Calculated properties

Rb2TlTeS in P21/m, monoclinic / r2SCAN+rVV10 / intraband plasma frequency: 2.68 eV / Fermi velocity v_F (rms): 9.09 ×10⁵ m/s / λ × ρ_0: 62.0 ×10⁻¹⁶ Ω m² / lowest Drude plasma frequency: 0.12 eV / maximum Drude plasma frequency: 4.64 eV / resistivity–mean free path product along the best axis: 20.8 ×10⁻¹⁶ Ω m²
LiYTe2 in P2/m, monoclinic / r2SCAN meta-GGA / E_form: -1.52 eV/atom
CdInCrS4 in Imma, orthorhombic / derived from Berry phases for the Born charges (r2SCAN) / mean Born dynamical charge on In: 3.37 e
Zr8FeGa2 in C2/m, monoclinic / r2SCAN meta-GGA / Fe atomic magnetic moment μ(Fe): 0.45 Bohr magnetons
Rb2Y2SnO6 in C2/m, monoclinic / r2SCAN meta-GGA / E_form: -2.66 eV/atom
La2Pd21Si6 in Fm-3m, cubic / r2SCAN meta-GGA / D(E_F): 0.46 per eV per atom
Sn3CuO4 in Amm2, sheet, 2 layers / DFT-LDA / cleavage energy E_cl: 0.43 J m⁻²
Li4Ba3Sb4 in Immm, orthorhombic, positive charge carriers (holes) / r2SCAN + spin-orbit coupling (remark: The undoped crystal's own electrons and holes change the coefficient by 10 μV/K or more up to 10²⁰ per cm³ at 300 K, up to 10²⁰ at 600 K and up to 10²⁰ at 900 K, and the second set's often at heavier doping and lower temperature too. Those values, of which some even have their sign reversed, hang on the overlap, and on giving electrons and holes the same relaxation time. r2SCAN can close a real gap. HSE06 gives these bands a gap of 0.02 eV) / maximum PF/τ at room temperature: 5.6 ×10¹⁰ W/(m K² s) / maximum PF/τ at 600 K: 11 ×10¹⁰ W/(m K² s) / maximum PF/τ at 900 K: 12 ×10¹⁰ W/(m K² s)
SrNb8O14 in Pbam, orthorhombic / HSE06 + spin-orbit coupling / undoped a-axis Seebeck coefficient at 600 K: -585 μV K⁻¹ / undoped a-axis Seebeck coefficient at 900 K: -410 μV K⁻¹ / S_b (undoped, 600 K): -162 μV K⁻¹ / S_b (undoped, 900 K): -136 μV K⁻¹ / Seebeck coefficient S_c of the undoped material at 600 K: -737 μV K⁻¹ / Seebeck coefficient S_c of the undoped material at 900 K: -533 μV K⁻¹
Ba2UO2(PO4)2 in C2/m, monoclinic, (001) surface plane, O-terminated, with O and Ba beneath / r2SCAN meta-GGA / surface energy: 0.38 J m⁻²
ScZr4Zn in P4/mmm, tetragonal / r2SCAN meta-GGA / mean atoms-in-molecules (AIM) charge on Sc: 1.00 e / mean atoms-in-molecules (AIM) charge on Zr: 0.12 e / mean atoms-in-molecules (AIM) charge on Zn: -1.21 e
Eu2Zn(BO3)2 in C2/m, monoclinic / r2SCAN shifted to the HSE06 gap / n(0): 1.92 / high-frequency dielectric constant: 3.68 / optical constant n at 589 nm: 2.00 / long-wavelength refractive-index anisotropy: 0.098 / Δn(589 nm): 0.127 / direct absorption edge (α = 1 μm⁻¹): 2.71 eV
K2CuTaSe4 in Fddd, orthorhombic, electrons in the conduction band / HSE06 + spin-orbit coupling / Seebeck coefficient α for a doping density of 1e+18/cm³ at 600 K: -727 μV K⁻¹ / Seebeck coefficient α for a doping density of 1e+19/cm³ at 600 K: -528 μV K⁻¹ / Seebeck coefficient α for a doping density of 1e+20/cm³ at 600 K: -330 μV K⁻¹ / Seebeck coefficient α for a doping density of 1e+21/cm³ at 600 K: -134 μV K⁻¹
Cs4AtBr3 in Cmmm / r2SCAN+rVV10 / E_above_hull: 54 meV per atom / density ρ: 4.05 g/cm³ / formation enthalpy with spin-orbit coupling: -1.866 eV/atom
NaTlThCl6 in P-31c / r2SCAN+rVV10 / magnitude of e²qQ/h at the Cl site: 5.70 MHz / Cl NQR frequency ν_NQR (highest line): 3.11 MHz
Sc3ZnN in Imma / vdW-DF-C09 / calculated HOMO-LUMO gap: 0.000 eV
MoNiSn in P63/mmc, hexagonal / PET-OMat-S (machine-learned potential) / frequency of the lowest Γ-point optical mode (negative values denote imaginary frequencies): 67.76 cm-1
ZrNiGe2 in P4/nmm / r2SCAN meta-GGA / E_form: -0.59 eV/atom
KMgP in P4/nmm, tetragonal / r2SCAN meta-GGA / K RMS displacement per axis at 0 K: 0.064 Å / Mg RMS displacement per axis at 0 K: 0.057 Å / P RMS displacement per axis at 0 K: 0.053 Å
Ca2NiAtO6 in P21/c / r2SCAN+U / magnetization: 0.094 T / spin polarization P at the Fermi energy: -34 %
MnFeS3 in P21/m, monoclinic / r2SCAN meta-GGA / C44: 35.8 GPa / C55: 35.1 GPa / C66: 15.4 GPa / C15: 9.6 GPa / C25: -1.7 GPa / C35: 12.5 GPa
MnV(PO4)2F2 in P-1, triclinic / r2SCAN+U / slope of ln(magnetic moment) vs. ln(volume): 0.09 / hydrostatic bulk modulus: 55.4 GPa
K3Ce2HfS6 in C2/m / r2SCAN+rVV10 / Fermi-level density of states g(E_F) in the presence of SOC: 0.49 per eV per atom
YBiO2S in P3m1 / r2SCAN meta-GGA / principal EFG component V_zz at the Y site: -0.58 ×10²¹ V/m² / EFG asymmetry parameter η at the Y site: 0.00 / principal EFG component V_zz at the Bi site: -10.1 ×10²¹ V/m² / EFG asymmetry parameter η at the Bi site: 0.00 / magnitude of e²qQ/h at the Bi site: 103 MHz / Bi NQR frequency ν_NQR (highest line): 17.2 MHz
VMo2TaS8 in Pmm2, orthorhombic, substitutional Bi impurity at the Mo site (Bi_Mo) (site 2 of 2), 1 out of 4 / SevenNet-l3i5 (machine-learned potential) (remark: doubtful: it includes the strain energy of another functional's geometry) / ΔE_sub: 4.79 eV
Ti2Ag in I4/mmm / BEEF-vdW / unit-cell edge length a: 2.930 Å / c: 12.276 Å; vs measured: a = 2.95 Å (MoSi2 type (C11b))
Rb3NdAc2O6 in C2/m / r2SCAN meta-GGA / principal EFG component V_zz at the Ac site: 46.2 ×10²¹ V/m² / EFG asymmetry parameter η at the Ac site: 0.01
In2CrCl4 in I4/mmm, tetragonal / r2SCAN+U+rVV10 / unscreened free-carrier plasma energy ħω_p: 1.62 eV / minimum Drude plasma frequency over polarization directions: 0.20 eV / position of the lowest plasmon resonance: 13.50 eV / interband absorption onset energy: 0.44 eV / solar absorptance α_s (opaque): 84 % / visible transmittance T_vis at a film thickness of 10 nm: 88 %
LaCrTeO6 in P-31c / r2SCAN+U / α_V/3 at room temperature: 3.6 ppm/°C / mean α_L (300–1000 K): 4.8 ppm/°C / full-QHA average linear expansion coefficient α at room temperature: 3.6 ppm/°C / Grüneisen parameter γ at room temperature: 0.66 / thermal pressure coefficient γ_V at room temperature: 1.5 MPa/K / ZPE-induced relative change in equilibrium volume: 0.54 % of volume
Cd4TeSe3 in R3m, rhombohedral, substitutional N impurity at the Se site (NSe), Wyckoff position 3a at (0, 0, 0.06), chemical potentials most favourable to the defect / r2SCAN+rVV10 with HSE06 band edges / formation energy with the Fermi level at midgap: 2.76 eV
Zn2In2Bi in P4/mbm / r2SCAN meta-GGA / D(E_F): 0.36 per eV per atom
TaNi3 in Pmmn / r2SCAN meta-GGA / cell volume per atom: 12.0 Å^3/atom; vs measured: volume = 12.22 Å³/atom (diffraction)